Formation energy: theory against experiment

Mg2Cu (Fddd): lab: -29 kJ/mol, or -0.099 eV per atom (formation enthalpy, by calorimetry); -29.41 kJ/mol, or -0.1016 eV/atom (formation enthalpy, calorimetry) | calculated: DFT-PBEsol -0.098 eV/atom; DFT-HSE06 -0.111 eV/atom; DFT-PBE -0.115 eV/atom
wurtzite BeO: lab: -609.4 kJ/mol, or -3.158 eV/atom (formation enthalpy, 298 K, Kubaschewski thermochemical tables); -608 kJ/mol, or -3.15 eV/atom (formation enthalpy, 298 K); -598.7 kJ/mol, or -3.1027 eV/atom (formation enthalpy, bromellite, 298 K); -610.9 kJ/mol, or -3.166 eV/atom (formation enthalpy, 298 K) | calculated: DFT-HSE06 -2.867 eV/atom; DFT-PBE -2.735 eV/atom; DFT (LDA) -3.086 eV/atom
CdI2-type VCl2 (P-3m1): lab: -110 kcal/mol, or -1.59 eV/atom (formation enthalpy, CdI2 type, 298 K); -452 kJ/mol, or -1.56 eV/atom (formation enthalpy, 298 K) | calculated: DFT-PBE -1.227 eV/atom; DFT-PBEsol -1.222 eV/atom; DFT-r2SCAN -1.718 eV/atom
α-Sn (Fd-3m): lab: -2.09 kJ/mol, or -0.0217 eV/atom (formation enthalpy, grey tin, 298 K, relative to white tin); -2 kJ/mol, or -0.0207 eV/atom (formation enthalpy, grey, 298 K); -2.1 kJ/mol, or -0.0218 eV/atom (formation enthalpy, gray, 298 K, relative to white Sn) | calculated: r²SCAN+rVV10 0 eV/atom; DFT-PBE 0 eV/atom; DFT-r2SCAN 0 eV/atom
CeN (Fm-3m): lab: -326.6 kJ/mol, or -1.692 eV/atom (formation enthalpy, 298 K); -78 kcal/mol, or -1.69 eV/atom (formation enthalpy, 298 K) | calculated: DFT (LDA) -1.694 eV/atom; DFT-PBE -1.463 eV/atom; DFT-PBEsol -1.554 eV/atom
UO2(SO4) (P21/c): lab: -1845.1 kJ/mol, or -2.3904 eV/atom (formation enthalpy, β, 298.15 K, solution calorimetry); -1845.6 kJ/mol, or -2.391 eV/atom (formation enthalpy, β, 298.15 K, solution calorimetry) | calculated: HSE06+D3 -2.345 eV/atom; r²SCAN+rVV10 -2.382 eV/atom
elpasolite Cs2NaLaCl6 (Fm-3m): lab: -2391 kJ/mol, or -2.478 eV/atom (formation enthalpy, ideal cryolite (elpasolite), cubic, single crystal, 298 K, solution calorimetry with thermochemical cycle) | calculated: DFT-PBE -2.209 eV/atom; DFT-r2SCAN -2.47 eV/atom; DFT-PBEsol -2.186 eV/atom
hexagonal Ge2Sb2Te5: lab: -96.16 kJ/mol, or -0.1107 eV/atom (formation enthalpy, layered tetradymite-like, 298 K, silver-saturated, extrapolated from 455-505 K, EMF of galvanic cells) | calculated: DFT (LDA) -0.103 eV/atom; r²SCAN+D4 -0.074 eV/atom; DFT-PBE -0.107 eV/atom
rock-salt PrBi: lab: -47.8 kcal/mol, or -1.04 eV/atom (formation enthalpy, NaCl type) | calculated: r²SCAN+rVV10 -1.219 eV/atom; DFT-r2SCAN -1.216 eV/atom
FeSO4 (Cmcm): lab: -928.85 kJ/mol, or -1.6045 eV/atom (formation enthalpy, 298 K); -932 kJ/mol, or -1.61 eV/atom (formation enthalpy, powder, 298.15 K, enthalpy of solution) | calculated: DFT-PBEsol -1.28 eV/atom
monoclinic CrS: lab: -155.65 kJ/mol, or -0.8066 eV/atom (formation enthalpy, monoclinic, 298 K); -155.6 kJ/mol, or -0.8063 eV/atom (formation enthalpy, monoclinic, 298 K) | calculated: DFT (LDA) -0.579 eV/atom; DFT-PBEsol -0.562 eV/atom; DFT-HSE06 -1.029 eV/atom
η-Mn3N2 (I4/mmm): lab: -191.63 kJ/mol, or -0.39722 eV/atom (formation enthalpy, 298 K); -204.2 kJ/mol, or -0.4233 eV/atom (formation enthalpy, tetragonal) | calculated: DFT-r2SCAN -0.585 eV/atom; r²SCAN+rVV10 -0.642 eV/atom; r²SCAN+U -0.351 eV/atom